First-principles data

r2SCAN meta-GGA gives GaCdON [Pca21] an upper limit of the phonon spectrum of 704 cm⁻¹, a highest long-wavelength LO phonon frequency ω_LO of 704 cm⁻¹, a mean phonon frequency of 336 cm⁻¹, a first-moment Debye temperature of 644 K, a maximum phonon gap width Δω_max of 45 cm⁻¹ and a zero-point energy of 62.5 meV per atom.
r2SCAN meta-GGA gives ZrCu2Te2S [C2/m] an upper limit of the phonon spectrum of 316 cm⁻¹, a highest long-wavelength LO phonon frequency ω_LO of 316 cm⁻¹, a mean phonon frequency of 152 cm⁻¹, a first-moment Debye temperature of 292 K, a maximum phonon gap width Δω_max of 25 cm⁻¹ and a zero-point energy of 28.3 meV per atom.
r²SCAN+U gives V2FeAg2RbO8 [P-3] an upper limit of the phonon spectrum of 960 cm⁻¹, a highest long-wavelength LO phonon frequency ω_LO of 951 cm⁻¹, a mean phonon frequency of 327 cm⁻¹, a first-moment Debye temperature of 628 K, a maximum phonon gap width Δω_max of 269 cm⁻¹ and a zero-point energy of 60.8 meV per atom.
r2SCAN meta-GGA predicts that yavapaiite-type BaGe(PO4)2 [C2/m] has an upper limit of the phonon spectrum of 1221 cm⁻¹, a highest long-wavelength LO phonon frequency ω_LO of 1221 cm⁻¹, a mean phonon frequency of 493 cm⁻¹, a first-moment Debye temperature of 947 K, a maximum phonon gap width Δω_max of 235 cm⁻¹ and a zero-point energy of 91.8 meV per atom.
r2SCAN meta-GGA gives rubidium permanganate [Pnma] an upper limit of the phonon spectrum of 1027 cm⁻¹, a highest long-wavelength LO phonon frequency ω_LO of 1027 cm⁻¹, a mean phonon frequency of 371 cm⁻¹, a first-moment Debye temperature of 711 K, a maximum phonon gap width Δω_max of 500 cm⁻¹ and a zero-point energy of 68.9 meV per atom.
r²SCAN+rVV10 predicts that BiSrKCl6 [P-31c] has an upper limit of the phonon spectrum of 253 cm⁻¹, a highest long-wavelength LO phonon frequency ω_LO of 250 cm⁻¹, a mean phonon frequency of 126 cm⁻¹, a first-moment Debye temperature of 241 K, a maximum phonon gap width Δω_max of 9 cm⁻¹ and a zero-point energy of 23.4 meV per atom.
r2SCAN meta-GGA gives Cr4AlSe8 [F-43m] an upper limit of the phonon spectrum of 343 cm⁻¹, a mean phonon frequency of 175 cm⁻¹, a first-moment Debye temperature of 335 K, a maximum phonon gap width Δω_max of 52 cm⁻¹, a zero-point energy of 32.5 meV per atom and a c_v at 298 K of 0.349 kJ/(kg K).
r²SCAN+rVV10 predicts that cesium iodide [Fm-3m] has an upper limit of the phonon spectrum of 91 cm⁻¹, a highest long-wavelength LO phonon frequency ω_LO of 91 cm⁻¹, a mean phonon frequency of 52 cm⁻¹, a first-moment Debye temperature of 99 K, a maximum phonon gap width Δω_max of 0 cm⁻¹ and a zero-point energy of 9.6 meV per atom. In the lab, CsI (CsCl type, Pm-3m) shows a zone-centre LO phonon of 90 cm⁻¹. In the lab, CsI (Pm-3m) shows a Debye temperature of 124 K (single crystal, calorimetric, specific heat at 1.7-20 K).
r2SCAN meta-GGA predicts that SnAlO3 [P-31m] has an upper limit of the phonon spectrum of 792 cm⁻¹, a highest long-wavelength LO phonon frequency ω_LO of 787 cm⁻¹, a mean phonon frequency of 418 cm⁻¹, a first-moment Debye temperature of 802 K, a maximum phonon gap width Δω_max of 22 cm⁻¹ and a zero-point energy of 77.7 meV per atom.
r2SCAN meta-GGA gives Mg9Si5 [P63/m] (remark: may be too low, without LO-TO splitting) an upper limit of the phonon spectrum of 355 cm⁻¹.
r2SCAN meta-GGA gives wurtzite-stannite HgCu2SiS4 an upper limit of the phonon spectrum of 531 cm⁻¹, a highest long-wavelength LO phonon frequency ω_LO of 531 cm⁻¹, a mean phonon frequency of 219 cm⁻¹, a first-moment Debye temperature of 420 K, a maximum phonon gap width Δω_max of 97 cm⁻¹ and a zero-point energy of 40.7 meV per atom.
r²SCAN+rVV10 gives Bi2Te2S [R3m] an upper limit of the phonon spectrum of 216 cm⁻¹, a highest long-wavelength LO phonon frequency ω_LO of 216 cm⁻¹, a mean phonon frequency of 101 cm⁻¹, a first-moment Debye temperature of 194 K, a maximum phonon gap width Δω_max of 0 cm⁻¹ and a zero-point energy of 18.8 meV per atom.
r2SCAN meta-GGA predicts that RhSbS [P213] has an upper limit of the phonon spectrum of 347 cm⁻¹, a mean phonon frequency of 213 cm⁻¹, a first-moment Debye temperature of 409 K, a maximum phonon gap width Δω_max of 31 cm⁻¹, a zero-point energy of 39.6 meV per atom and a c_v at 298 K of 0.265 kJ/(kg K).
r2SCAN meta-GGA gives HgZnO2 [Pna21] an upper limit of the phonon spectrum of 693 cm⁻¹, a highest long-wavelength LO phonon frequency ω_LO of 693 cm⁻¹, a mean phonon frequency of 268 cm⁻¹, a first-moment Debye temperature of 515 K, a maximum phonon gap width Δω_max of 161 cm⁻¹ and a zero-point energy of 49.9 meV per atom.
r2SCAN meta-GGA gives hafnium [P63/mmc] an upper limit of the phonon spectrum of 136 cm⁻¹, a mean phonon frequency of 96 cm⁻¹, a first-moment Debye temperature of 185 K, a maximum phonon gap width Δω_max of 0 cm⁻¹, a zero-point energy of 17.9 meV per atom and a c_v at 298 K of 0.137 kJ/(kg K). Measurements on Hf (phase not stated) find a Debye temperature of 252 K (low-temperature limit, approximate).
r2SCAN meta-GGA predicts that lithium zinc nitride [F-43m] has an upper limit of the phonon spectrum of 614 cm⁻¹, a highest long-wavelength LO phonon frequency ω_LO of 614 cm⁻¹, a mean phonon frequency of 364 cm⁻¹, a first-moment Debye temperature of 699 K, a maximum phonon gap width Δω_max of 118 cm⁻¹ and a zero-point energy of 67.7 meV per atom.
r2SCAN meta-GGA predicts that alpha-zinc molybdate has an upper limit of the phonon spectrum of 1004 cm⁻¹, a highest long-wavelength LO phonon frequency ω_LO of 1004 cm⁻¹, a mean phonon frequency of 369 cm⁻¹, a first-moment Debye temperature of 707 K, a maximum phonon gap width Δω_max of 250 cm⁻¹ and a zero-point energy of 68.6 meV per atom.
r2SCAN meta-GGA gives AlScN2 [Pmc21] an upper limit of the phonon spectrum of 862 cm⁻¹, a highest long-wavelength LO phonon frequency ω_LO of 862 cm⁻¹, a mean phonon frequency of 449 cm⁻¹, a first-moment Debye temperature of 861 K, a maximum phonon gap width Δω_max of 0 cm⁻¹ and a zero-point energy of 83.5 meV per atom.
r²SCAN+U predicts that Al4NiZnO8 [R3m] has an upper limit of the phonon spectrum of 818 cm⁻¹, a highest long-wavelength LO phonon frequency ω_LO of 815 cm⁻¹, a mean phonon frequency of 449 cm⁻¹, a first-moment Debye temperature of 861 K, a maximum phonon gap width Δω_max of 0 cm⁻¹ and a zero-point energy of 83.5 meV per atom.
r²SCAN+rVV10 gives MnGeON [P4/nmm] (remark: has imaginary modes; may be too low, without LO-TO splitting) an upper limit of the phonon spectrum of 645 cm⁻¹.
r2SCAN meta-GGA gives Ta2Mg3O8 [C2/c] an upper limit of the phonon spectrum of 851 cm⁻¹, a highest long-wavelength LO phonon frequency ω_LO of 841 cm⁻¹, a mean phonon frequency of 391 cm⁻¹, a first-moment Debye temperature of 751 K, a maximum phonon gap width Δω_max of 0 cm⁻¹ and a zero-point energy of 72.8 meV per atom.
r²SCAN+U gives Mn2CaO4 marokite an upper limit of the phonon spectrum of 743 cm⁻¹, a highest long-wavelength LO phonon frequency ω_LO of 739 cm⁻¹, a mean phonon frequency of 356 cm⁻¹, a first-moment Debye temperature of 682 K, a maximum phonon gap width Δω_max of 0 cm⁻¹ and a zero-point energy of 66.1 meV per atom.
r2SCAN meta-GGA predicts that spinel Cr4FeCuS8 (remark: may be too low, without LO-TO splitting) has an upper limit of the phonon spectrum of 386 cm⁻¹.
r²SCAN+U predicts that vanadium dioxide [C2/c] has an upper limit of the phonon spectrum of 952 cm⁻¹, a highest long-wavelength LO phonon frequency ω_LO of 944 cm⁻¹, a mean phonon frequency of 411 cm⁻¹, a first-moment Debye temperature of 789 K, a maximum phonon gap width Δω_max of 129 cm⁻¹ and a zero-point energy of 76.5 meV per atom. As measured, VO2 (phase not stated) has a Debye temperature of 750 K (150 to 300 K, calorimetric, heat capacity).